2H-PbI2 by optB86b-vdW -> E_form -0.6 eV/atom [experimental value: formation enthalpy = -41.77 kcal/mol, or -0.6038 eV/atom (298 K)]
Sc2InC MAX phase by DFT-PBEsol -> E_form -0.6 eV/atom
WSe2 doped to 10^17.1 cm⁻³ with niobium, grown at 600 °C in 10^−3.5 bar of hydrogen with the anion chemical potential a fraction 0.3 of the way from the anion-poor to the anion-rich limit, and subsequently annealed at 425 °C by VASP (PBEsol) -> log₁₀ of the hole density in cm⁻³ 17.02, acceptor level measured from the valence-band edge 0.0789 eV, log₁₀(solubility/cm⁻³) 20.92, thermodynamic supersaturation -1.19 eV
AlB2N2P [I-4m2] by DFT-r2SCAN -> electron effective mass m* 0.35 m₀
AlB2-type ZrB2 [P6/mmm] by DFT (LDA) -> electronic DOS in a window of about ±0.4 eV centered on the Fermi energy 0.096 states/eV per atom
KNaTe [P4/nmm] by DFT (LDA) -> Hill shear modulus 10.87 GPa, E_Hill 27.79 GPa, stiffness matrix element C11 37.92 GPa, stiffness matrix element C12 8.59 GPa, stiffness matrix element C13 15.52 GPa
AgP2O6 [Pbam] by DFT-r2SCAN -> D_calc 3.29 g/cm3, formation energy with respect to competing phases -1 meV atom⁻¹, cohesion energy 4.74 eV/atom
trirutile MgTa2O6(001) surface, 18.4 Å film by PBE0@PBE -> valence band maximum below the vacuum level 9.1 eV
YbVO4 [F-43m] by DFT-r2SCAN -> volume per atom 28 Å³/atom [experimental value: YbVO4 (I41/amd): volume = 12.87 Å³/atom (diffraction)]
MnSbO4 [I41/a] by HSE06+D3 -> largest atom-resolved magnetic moment 3.32 μB, magnetisation μ0M 0.71 T, energy by which FM order is favored over the best competing order -1 meV per magnetic atom
chalcopyrite AgInSe2 [I-42d] by HSEsol -> calculated energy gap 0.8 eV [experimental value: band gap = 1.22 eV (chalcopyrite, 300 K, optical absorption)]
KCoO2 [P4/nmm], double counting: following, kelvin: 600 by PBEsol+DMFT at 600 K -> magnetic-ion contribution to the states at the poorer edge of the DMFT gap (0 if there is no gap or a wide band sets it) 81 %
PbBi2Se4 [R-3m] by r2SCAN+rVV10 -> net magnetic moment μ 0.0 Bohr magnetons per atom
Li3Sn [Fm-3m], wavelength: 800, thickness: 10 by PBEsol, for the best-conducting or the mean polarisation -> energy of the lowest-lying plasmon mode for the most conducting or the mean polarization 1.99 eV
Cs2HfF6 [P-3m1], gap: HSE06, wavelength: 589, thickness: 500 by r2SCAN with independent particles and HSE06's gap, where absorption reaches 1 per μm -> E(α = 1 μm⁻¹) 9.75 eV
Li2MnO2F(010) surface [Cc], 8.7 Å film by MACE-MPA-0 (machine-learned potential) -> surface energy 1.0 J/m^2
TiMo [Pm-3m] by DFT-r2SCAN -> volume per atom 16 Å³/atom
SnCdSe2 [R-3m] by DFT-PBEsol -> stiffness matrix element C44 29.05 GPa, isotropic Poisson ratio (VRH) 0.329, longitudinal wave velocity of the polycrystalline aggregate 3.793 km s⁻¹, isotropic aggregate VS 1.915 km s⁻¹, elastic-constant Debye temperature TD 220.4 K
Ti2Li [P63/mmc] by DFT-PBEsol (remark: without LO-TO splitting) -> highest phonon wavenumber at q = 0 (without LO–TO splitting) 474 cm^-1
NbMo3 [P2/m] by DFT-r2SCAN -> lowest optical phonon frequency at Γ (imaginary shown as negative) 175.5 cm^-1
rock-salt BaSe, -3% uniaxial strain along [111] by DFT-PBEsol -> lowest optical phonon frequency at Γ (imaginary shown as negative) 107.2 cm^-1, Tr(κL)/3 at 300 K 8.581 W/m·K, phonon thermal conductivity κph in the plane normal to c at 300 K 8.553 W/m·K, κL,c(300 K) 8.638 W/m·K, direction-averaged lattice contribution to the thermal conductivity at 300 K with every element isotopically pure 8.798 W/m·K
Ga4P3As [Pmm2] by GFN1-xTB (tight binding) -> lowest optical phonon frequency at Γ (imaginary shown as negative) 68.77 cm^-1
CaV2O6 [C2/m], (110) surface, 3.5 Å film by DFT-PBEsol -> calculated energy gap 2.5 eV
LiInO2 [P41212] by DFT-PBEsol (remark: without LO-TO splitting) -> highest phonon wavenumber at q = 0 (without LO–TO splitting) 622 cm^-1